First-principles data

MoRh$_{2}$Ir (Cmcm, No. 63)
functional: DFT-r2SCAN
volume per atom: 14 Å3/atom

wittichenite (BiCu$_{3}$S$_{3}$)
functional: OFR2
volume per atom: 18 Å3/atom
measured: volume = 19.26 Å³/atom (diffraction)

CaC2-type potassium superoxide
functional: DFT-PBEsol
volume per atom: 16 Å3/atom
measured: volume = 18.16 Å³/atom (diffraction)

Pd$_{5}$ZnIn$_{2}$ (Pbam, No. 55)
functional: DFT-r2SCAN
volume per atom: 16 Å3/atom

Li$_{2}$AgF$_{6}$ (P4$_{2}$/mnm, No. 136)
functional: DFT-r2SCAN
volume per atom: 11 Å3/atom

Zr$_{3}$GaN (Cmcm, No. 63)
functional: DFT-r2SCAN
volume per atom: 17 Å3/atom

CaBi2SiO6 (P-1)
functional: DFT-r2SCAN
volume per atom: 14 Å3/atom

Ga$_{4}$NAs$_{2}$P (R3m, No. 160), at 2.5 GPa
functional: mBEEF
volume per atom: 19 Å3/atom

Na$_{2}$ZnBr$_{2}$I$_{2}$ (P1, No. 1)
functional: DFT-HSE06
volume per atom: 39 Å3/atom

Zr10Sn7 (P-31m)
functional: DFT-r2SCAN
volume per atom: 23 Å3/atom

Li$_{2}$Al$_{2}$SeS$_{3}$ (C2, No. 5)
functional: DFT-HSE06
volume per atom: 21 Å3/atom

KSnBrI2 (P21/m)
functional: DFT (LDA)
volume per atom: 34 Å3/atom

Mg$_{3}$Rh$_{4}$Ge (P4/mmm, No. 123)
functional: DFT-r2SCAN
volume per atom: 14 Å3/atom

LaRh$_{2}$As$_{2}$ (P4/nmm, No. 129)
functional: DFT-r2SCAN
volume per atom: 19 Å3/atom

ordered Hf$_{1.5}$Ti$_{0.5}$Ge (Fmm2, No. 42)
functional: rev-vdW-DF2
volume per atom: 19 Å3/atom

Pb$_{2}$Zn$_{5}$S$_{7}$ (R3m, No. 160)
functional: PET-OMAD-S (machine-learned potential)
volume per atom: 22 Å3/atom

Sc$_{3}$BiSeS (Pmmm, No. 47), (1,1) superlattice
functional: DFT-PBEsol
volume per atom: 21 Å3/atom

Ni$_{0.75}$Co$_{0.25}$O (Fm$\bar{3}$m, No. 225), random solid solution
functional: r2SCAN+U
volume per atom: 9 Å3/atom

CaCu$_{6}$Ge$_{2}$ (P4/mmm, No. 123)
functional: DFT-r2SCAN
volume per atom: 15 Å3/atom

Zr3CoC (Cmcm)
functional: DFT-r2SCAN
volume per atom: 17 Å3/atom

Sc$_{5}$MgNi$_{6}$ (Immm, No. 71)
functional: DFT-r2SCAN
volume per atom: 15 Å3/atom

La4N2O3 (C2/m)
functional: MACE-MPA-0+D3(BJ) (machine-learned potential)
volume per atom: 19 Å3/atom

PtGe$_{3}$ (Pm$\bar{3}$m, No. 221)
functional: DFT-r2SCAN
volume per atom: 18 Å3/atom

A15 Cr$_{3}$Ge
functional: SevenNet-l3i5 (machine-learned potential)
volume per atom: 12 Å3/atom